formula	space group	case	experiment	method	remark	result
TiWN2	P-6m2	-	-	rSCAN	-	mean atomic volume 9.9 Å³/atom
Nb₂TeSI₂	Imm2	gap: G0W0, wavelength: 1064, thickness: 500	-	r2SCAN+rVV10	-	calculated Kane energy at the minimum direct band gap 0.02 eV
WHfC₂	P6₃/mmc	-	-	GGA-PBEsol	-	mean atomic volume 11.0 Å³/atom
BiTeCl	Pmmn	-	-	r2SCAN+rVV10	-	total magnetic moment per atom 0.00 μB/atom
RbO₃Cl	R3m	-	volume = 17.51 Å³/atom (diffraction)	r²SCAN	-	mean atomic volume 17.1 Å³/atom
Ag₂Na	Fd-3m	neutral O at an interstitial site (Oᵢ), 24-atom cell, Ag-rich	-	MACE-MPA-0 (machine-learned potential)	-	defect formation enthalpy ΔH_f -1.05 eV
UO₂(OH)₂·H₂O	Ama2	-	-	r2SCAN+rVV10	-	total magnetic moment per atom 0.00 μB/atom
AsCl5	Pmmn	-	-	r2SCAN+D4	-	crystal density 2.48 g/cc; formation energy ΔE_cp relative to the most competing phases 19 meV per atom
ordered Mg₀.₄Zn₀.₆Se₀.₂S₀.₈	I-4m2	-	-	r²SCAN	-	total magnetic moment per atom 0.00 μB/atom
eitelite Na₂MgC₂O₆	-	-	density = 2.74 g/cm³ (eitelite, X-ray density)	r²SCAN	-	crystal density 2.77 g/cc; formation energy ΔE_cp relative to the most competing phases -9 meV per atom; cohesion energy 5.32 eV per atom
ZrCCl₈	P-1	-	-	r2SCAN+rVV10	-	formation energy -1.20 eV per atom
Hg₄O₂BrF	C2	-	-	r2SCAN+D4	-	crystal density 9.64 g/cc; formation energy ΔE_cp relative to the most competing phases 32 meV per atom
Si6ICl2	C2/m	-	-	r2SCAN+rVV10	-	calculated Kane energy at the minimum direct band gap 0.00 eV
α-Zr	P63/mmc	-	volume = 23.28 Å³/atom (diffraction)	MEAM (force field)	-	mean atomic volume 23.2 Å³/atom
zincblende CdTe	-	-	linear thermal expansion coefficient = 4.9 10⁻⁶/K (zincblende, average)	GGA-PBEsol	doubtful	mean coefficient of linear thermal expansion at room temperature 5.016 ppm/°C
ordered Na₀.₇₅Li₁.₂₅FeO₃	C2	-	-	r2SCAN+U	-	crystal density 3.85 g/cc; formation energy ΔE_cp relative to the most competing phases 4 meV per atom
Pt₂SmB₂C	I4/mmm	-	-	r²SCAN	-	formation energy -0.72 eV per atom
Ti₂ZrN₃	I4/mmm	-	-	optB88-vdW	-	density of states N(E) averaged over approximately E_F ± 0.2 eV 0.394 states/eV per atom
IrLi₂Si₃	P6₃/mmc	-	-	r²SCAN	-	spectral width of the transparent region above the lowest plasmon frequency 0.00 eV; spectral bandwidth of optical hyperbolicity 0.00 eV; CIE 1976 a,b chroma 3; CIELAB L* 74; CIELAB red–green component -3; CIELAB yellow-blue coordinate b* 0.00
Zr₃Lu₃B₂S₄	P-3m1	no spin	-	GGA-PBE	-	shear modulus 70 GPa; tensile modulus 175 GPa
LiTaO3	Cmcm	F substituting for O (next to 2 Li and 1 Ta), 8.33% F	-	GGA-PBE	-	largest atomic spin magnetic moment 0.205 μ_B
Mg₃PoSe₂	Cc	-	-	HSE	-	calculated E_g^dir 2.35 eV
Ru₃Pt	P-6m2	-	-	MACE-MPA-0 (machine-learned potential)	-	mean atomic volume 14.3 Å³/atom
rocksalt MgSe	Fm-3m	-	-	GGA-PBE	-	mean atomic volume 20.8 Å³/atom
Y₂PI	P6₃/mmc	no spin	-	r²SCAN	-	crystal density 5.24 g/cc; cohesion energy 4.76 eV per atom; DOS(E_F) 0.23 per eV per atom
Ge₂Au₂Te₅	P-3m1	on the lattice of Ge2Ga2Te5	-	GGA-PBE	-	calculated band gap E_g 0.00 eV
TlSbO₃	P-31c	-	-	r2SCAN+rVV10	-	calculated difference between the minimum direct gap and the fundamental band gap of the freestanding monolayer 0.27 eV; isolated-layer ionization energy IE (work function if metallic) 5.97 eV; ΔE_vac across an isolated layer 0.00 eV; calculated band gap increase from bulk to freestanding monolayer 0.74 eV; areal magnetization of an isolated monolayer 0 μB per nm²
ScF₃	P-3c1	-	-	HSE	-	calculated band gap E_g 7.63 eV
rhombohedral SbI₃(0001) surface	-	-	-	HSE06, with the vacuum from r2SCAN+rVV10	-	surface ionization potential from the HSE06 hybrid functional 6.46 eV; depth of the HSE06 conduction band minimum below the vacuum level 3.82 eV
Mg₅Sb₂Br₄	C2	-	-	r2SCAN+rVV10, with polar phonons by Feynman's polaron	-	effective mass of the large electron polaron 0.272 mₑ
ReSrH₉	P6₃/mmc	-	-	GGA-PBE	-	static dielectric constant 14.9
Cs₂Si₂Se₅	I-42m	-	-	HSEsol	-	calculated band gap E_g 3.14 eV